Calculated properties

At the DFT-PBEsol level, HfPo in P63/mmc shows a second-order elastic constant C33 of 170.8 GPa, a second-order elastic constant C44 of 97.18 GPa, a polycrystalline Poisson's ratio ν (Hill average) of 0.241, a longitudinal wave speed cL in a polycrystal of 3.651 km s⁻¹, an isotropic aggregate VS of 2.132 km s⁻¹ and an elastic Debye temperature θD of 242.4 K.
At the r2SCAN+rVV10 shifted to the HSE06 gap level, zinc-blende MgTe shows a direct absorption onset at α = 10 μm⁻¹ of 4.36 eV, a direct absorption coefficient at 589 nm of 0.00 per μm and an ideal PCE at 0.5 μm absorber thickness (direct transitions only) of 1.9 %.
At the DFT (r2SCAN) level, the (001) surface of α-RuP4 in P21/c (terminated by a half layer of P, with P beneath) shows a surface energy of 1.52 J/m2.
According to PET-MAD-S 1.6 (machine-learned potential), TiRuCu intermetallic in I4mm has a second-order elastic constant C44 of 73.01 GPa, a polycrystalline Poisson's ratio ν (Hill average) of 0.314, a longitudinal wave speed cL in a polycrystal of 5.425 km s⁻¹, an isotropic aggregate VS of 2.828 km s⁻¹ and an elastic Debye temperature θD of 393.4 K.
At the DFT (r2SCAN) level, SrLa3Ga2 in Pmc21 shows a 4d-projected local density of states at the Fermi level per eV per strontium atom of 0.29, a 5d-projected local density of states at the Fermi level per eV per lanthanum atom of 0.76, a 4f-projected local density of states at the Fermi level per eV per lanthanum atom of 0.065, a 4s-projected local density of states at the Fermi level per eV per gallium atom of 0.018 and a 4p-projected local density of states at the Fermi level per eV per gallium atom of 0.26.
According to DFT (r2SCAN), the scandium indium sulfide ScInS2 in R-3m (-0.5% biaxial strain in the (0001) plane) has a volume of 22.6 Å3/atom.
At the DFT (r2SCAN) level, BaAu2ZnSn intermetallic in I-4m2 shows a real part of the dielectric constant at a wavelength of 633 nm of -9.6 and a dielectric loss factor ε″ at 633 nm wavelength of 18.
According to r2SCAN+U, the nickel manganese chromium oxide NiMnCr2O6 in R3 (at 600 K) has a phonon frequency below which 50% of the heat is carried for a grain size of 100 nm of 127 cm⁻¹ and a phonon frequency below which 90% of the heat is carried for a grain size of 100 nm of 268 cm⁻¹.
According to r2SCAN + spin-orbit coupling, BaAg2SiTe2Se2 in C2 (remark: The undoped crystal's own electrons and holes change the coefficient by 10 μV/K or more up to 10¹⁸ per cm³ at 600 K and up to 10¹⁹ at 900 K, and the second set's often at heavier doping and lower temperature too. Those values hang on the gap, and on giving electrons and holes the same relaxation time. r2SCAN usually makes a gap too narrow. HSE06 gives these bands a gap of 0.93 eV) has an undoped Seebeck coefficient α at 300 K (scattering rate ∝ DOS) of 195 μV K⁻¹, an undoped Seebeck coefficient α at 600 K (scattering rate ∝ DOS) of 109 μV K⁻¹ and an undoped Seebeck coefficient α at 900 K (scattering rate ∝ DOS) of 89 μV K⁻¹.
At the SevenNet-l3i5 (machine-learned potential) level, the cesium potassium platinum hydride CsKPtH2 in R3m shows a lowest zone-center optical phonon frequency (negative if imaginary) of 45.82 cm⁻¹.
According to DFT (r2SCAN), Mn2Os(CN)6 in P-31m has an EFG asymmetry (Mn) of 0.00 and an EFG asymmetry (C) of 0.14.
At the DFT-PBEsol level, Nd2ScNO3 in I4mm shows a volume of 13.8 Å3/atom.
At the r2SCAN+rVV10 level, SnPbGe2 in Pmc21 (-1.6% biaxial strain in the (001) plane) shows a volume of 29.1 Å3/atom.
According to PBEsol+DMFT at 600 K with a fixed double counting, paramagnetic, ZrTi3Mn8 intermetallic in P3m1 (double counting: fixed, bands: pbesol, kelvin: 600) has a DMFT bandgap Eg in the PM phase of 0.0 eV, a mass enhancement m*/m from DFT+DMFT of 1.49, a Sommerfeld constant per formula unit calculated within DMFT of 56.4 mJ/(mol K²), a maximum single-axis long-lived local moment of the paramagnetic phase from DMFT of 0.65 μB and a largest instantaneous local magnetic moment along one axis from DMFT of 2.13 μB.
At the DFT-PBEsol level, a neutral Pt vacancy in Rb2PtH6 in Fm-3m (36-atom cell) (remark: doubtful: the result may have an error that comes from the set-up or the analysis) shows a mean outward displacement of first-shell atoms from the defect site of -0.836 angstrom and a largest host-atom relaxation distance of 2.648 angstrom.
According to r2SCAN+rVV10, C2H8INS in P21/c has a formation energy from the elements of -0.26 eV per atom.
According to DFT (LDA), Zr3MoVRuSi3 in Pm has an electronic density of states near the Fermi level (within about 0.4 eV) of 0.909 states/eV per atom and a largest local magnetic moment (spin contribution) of 0.000 μB.
According to r2SCAN+rVV10, C12H15NO4S in P-1 has an E(VB) − E(VB−1) of 0.08 eV.
According to r2SCAN+rVV10 with HSE06 band edges, I41/amd HfSiO4(101) on F-43m BP(110) has a hole barrier from the film into the substrate of -3.52 eV and an electron barrier from the substrate into the film of 1.82 eV.
According to r2SCAN+D4, CaCl2-type CaBr2 has an a of 6.531 angstrom, a unit cell dimension b of 6.909 angstrom and a lattice parameter c of 4.315 angstrom. When it is measured, a = 6.584, b = 6.871, c = 4.342 Å (diffraction, on the paper's own axes).
At the DFT (r2SCAN) level, Sr2AuGe2Si in Fmmm shows a worst-axis ρ0λ of 133 ×10⁻¹⁶ Ω m².
According to an optimally tuned hybrid (PBE-based, with a spin-orbit correction), Sr2Sb2O7 in Imma has a calculated difference between the minimum direct gap and the fundamental gap with the optimally tuned hybrid functional of 0.33 eV.
At the DFT (r2SCAN) level, the palladium selenide Pd3Se4 in Fd-3m shows a Se-site Vzz of 3.06 ×10²¹ V/m² and an EFG asymmetry (Se) of 0.00.
At the DFT (r2SCAN) level, the strontium phosphide SrP3 in C2/m shows a square root of the per-axis mean-square displacement (MSD) of Sr at 298 K of 0.107 angstrom and a square root of the per-axis mean-square displacement (MSD) of P at 298 K of 0.097 angstrom.
At the DFT (r2SCAN) level, B4CN2 in Imma shows an elastic shear modulus of 322 GPa and a Young's modulus of elasticity of 728 GPa.
According to DFT (r2SCAN), the (221) surface of L12 VRh3 has a surface energy of 2.70 J/m2.
At the r2SCAN + spin-orbit coupling level, RbTl2Zn2F7 in I4/mmm shows a SOC-corrected r2SCAN band gap of 4.19 eV.
At the r2SCAN+rVV10 level, Ag2Pt(NH3)4(C2O4)2 in P21/c shows a N–H nearest-neighbor distance of 1.01 angstrom, a C–O nearest-neighbor distance of 1.23 angstrom, a Pt–O nearest-neighbor distance of 2.01 angstrom and an Ag–N nearest-neighbor distance of 2.12 angstrom.
At the DD-RSH-CAM level, monoclinic NO2 in P21/c (at 4 GPa) shows a calculated minimum direct energy gap of 6.612 eV.
At the r2SCAN with HSE06 band edges level, Si on Al's site in SrGaAlS4 in P4/nbm (in the growth that favours it most) (remark: further charges may be stable) shows a formation energy with the Fermi level at midgap of -0.32 eV.
At the DFT (LDA) level, the (10-10) surface of scandium manganese arsenide Sc6MnAs2 in P-62m (6.2 Å film) shows an electronic density of states near the Fermi level (within about 0.2 eV) of 1.190 states/eV per atom.
According to r2SCAN + spin-orbit coupling, AgGaTeSe in I212121 (remark: The undoped crystal's own electrons and holes change the coefficient by 10 μV/K or more up to 10¹⁸ per cm³ at 900 K, and the second set's often at heavier doping and lower temperature too. Those values hang on the gap, and on giving electrons and holes the same relaxation time. r2SCAN usually makes a gap too narrow. HSE06 gives these bands a gap of 1.18 eV) has an undoped Seebeck coefficient α at 600 K (scattering rate ∝ DOS) of -596 μV K⁻¹ and an undoped Seebeck coefficient α at 900 K (scattering rate ∝ DOS) of -389 μV K⁻¹.